DFT results

Crystal & Symmetry & Case & Method & Remark & Result & measured \\
\hline
WRu$_{3}$Si$_{4}$ & R3 & - & HSE & - & C33 482.0 GPa; C44 80.29 GPa; Poisson's ratio (Voigt–Reuss–Hill average) 0.297; isotropic aggregate V$_{P}$ 6.413 km/s; shear sound speed (polycrystalline) 3.444 km/s; θ$_{D}$ from the mean sound velocity 484.5 K & - \\
FeAl$_{2}$F$_{9}$ & P$\bar{3}$m1 & - & r2SCAN+U & - & shear modulus μ 69.5 GPa; Young's modulus 177 GPa; Poisson's ratio 0.27; calculated density 3.10 g/cm^3; inverse volume compressibility 128 GPa; universal elastic anisotropy (A$_{U}$) 1.7 & - \\
Ta2MoCo & P4/mmm & - & r²SCAN & - & incompressibility 223 GPa & - \\
ordered CdS$_{0.8}$Se$_{0.2}$ & I$\bar{4}$ & (100) slab, film 4.6 angstroms in thickness & LDA & - & conduction band minimum below the vacuum level 4.59 eV & - \\
FePtSbO$_{6}$ & P$\bar{3}$1c & at T = 300 K & r2SCAN+U & - & intragrain lattice thermal conductivity along a for a grain size of 100 nm 9.2 W m⁻¹ K⁻¹; grain-interior phonon thermal conductivity parallel to b at 100 nm grain size 9.2 W m⁻¹ K⁻¹; phonon thermal conductivity in the c direction inside one 100 nm grain 6.7 W m⁻¹ K⁻¹ & - \\
Li4IrO4 & C2/m & - & HSE & - & calculated E$_{g}$ 2.26 eV & - \\
Fe$_{5}$Co$_{3}$Ni$_{2}$ & P4/mmm & - & PBEsol+DMFT at 600 K with a fixed double counting, paramagnetic & - & PM-state E$_{gap}$ (DMFT) 0.0 eV; largest DMFT instantaneous local moment m$_{inst}$ along the spin quantisation axis 2.69 μ_B; maximum single-axis long-lived local moment of the paramagnetic phase from DMFT 2.45 μ_B & - \\
Na5Tm4Si4O16F & I-4 & - & r²SCAN & - & isochoric specific heat capacity (298 K) 0.467 kJ/(kg K) & - \\
ZrP2O6F2 & P-3m1 & - & HSE & - & calculated monolayer bandgap E$_{g}$ 6.09 eV & - \\
Mo5Cr3 & Cmmm & - & r²SCAN & - & formation energy per atom 0.16 eV atom⁻¹ & - \\
LiPuCo2P2 & P-3m1 & - & HSE & - & calculated E$_{g}$ 0.00 eV & - \\
NiVTe$_{4}$ & P2/m & - & r2SCAN+rVV10 & - & shortest Ni–Te bond length 2.54 angstrom; shortest V–Te bond length 2.70 angstrom & - \\
orthorhombic LaFeO$_{3}$ & Pnma & - & r2SCAN+U & - & pressure derivative of the highest mode frequency 6.6 cm-1/GPa; mode Grüneisen parameter of the highest-frequency phonon 1.72; γ$_{min}$ for phonon modes with ω ≥ 50 cm-1 -1.8; modulus of volume elasticity 175 GPa & bulk modulus = 172 GPa (high-pressure diffraction) \\
Hf2Pd3Zn2 & C2/m & - & r²SCAN & - & C11 214 GPa; C12 116 GPa; C13 83.6 GPa; C22 250 GPa; C23 72.4 GPa; C33 205 GPa & - \\
Ba$_{2}$Mg(BO$_{3}$)$_{2}$ & R$\bar{3}$m & lithium incorporated on the magnesium sublattice (Li$_{\mathrm{Mg}}$) & DD-RSH-CAM & further charges may be stable & ε(0/1-) − E$_{v}$ 1.63 eV; E$_{c}$ − ε(0/1-) 6.83 eV & - \\
LiCu$_{2}$Pd$_{2}$In & P$\bar{4}$m2 & superlattice with 2/2 periodicity & PET-MAD-S 1.6 (machine-learned potential) & - & formation energy per atom -0.23 eV atom⁻¹ & - \\